DFT results

Ca8PdSn2 (C2/m) by r²SCAN -> bulk modulus B_0 30 GPa
Sc4AsS3 (R-3m) by r2SCAN+rVV10 -> bulk modulus B_0 103 GPa
SrMoSe3 (Pm-3m) by HSE06 -> bulk modulus B_0 81 GPa
SrCaMgH6 (P3m1) by HSE06 -> bulk modulus B_0 49 GPa
GeAsP (C2) by r2SCAN+rVV10 -> bulk modulus B_0 26 GPa
Sb2Te3 (C2/m) by r2SCAN+rVV10 -> bulk modulus B_0 22 GPa; vs lab value: Sb2Te3 (R-3m): bulk modulus = 40 GPa (equation of state with B' = 4.0)
RbKCdSn (Amm2) by SOGGA -> bulk modulus B_0 15 GPa
La5YO6Te3 (Imm2) by r2SCAN+rVV10 -> bulk modulus B_0 77 GPa
V4W (R-3m) by PET-OMat-S (machine-learned potential) -> bulk modulus B_0 189 GPa
Y3ScGa4O12 (Pm) by MACE-MPA-0 (machine-learned potential) -> bulk modulus B_0 179 GPa
La7Os4C9 (C2/m) by r²SCAN -> bulk modulus B_0 108 GPa
GeSc2HfO6 (P-6m2) by SevenNet-l3i5 (machine-learned potential) -> bulk modulus B_0 138 GPa